Calculated properties

Task: estimate the a hybrid's calculation of manganese's light (HSE06 ΔSCF on r2SCAN+U's structure, scaled to measurement) result for Cd2Ag2P3S9 (space group C2).
Answer: Mn²⁺ emission energy 1.61 eV

Q: What does a hybrid's calculation of manganese's light (HSE06 ΔSCF on r2SCAN+U's structure, scaled to measurement) give for Re2W4LuSr2Na3O24 (space group I-4) (ion: Mn2+)?
A: The Mn²⁺ emission energy is 2.17 eV.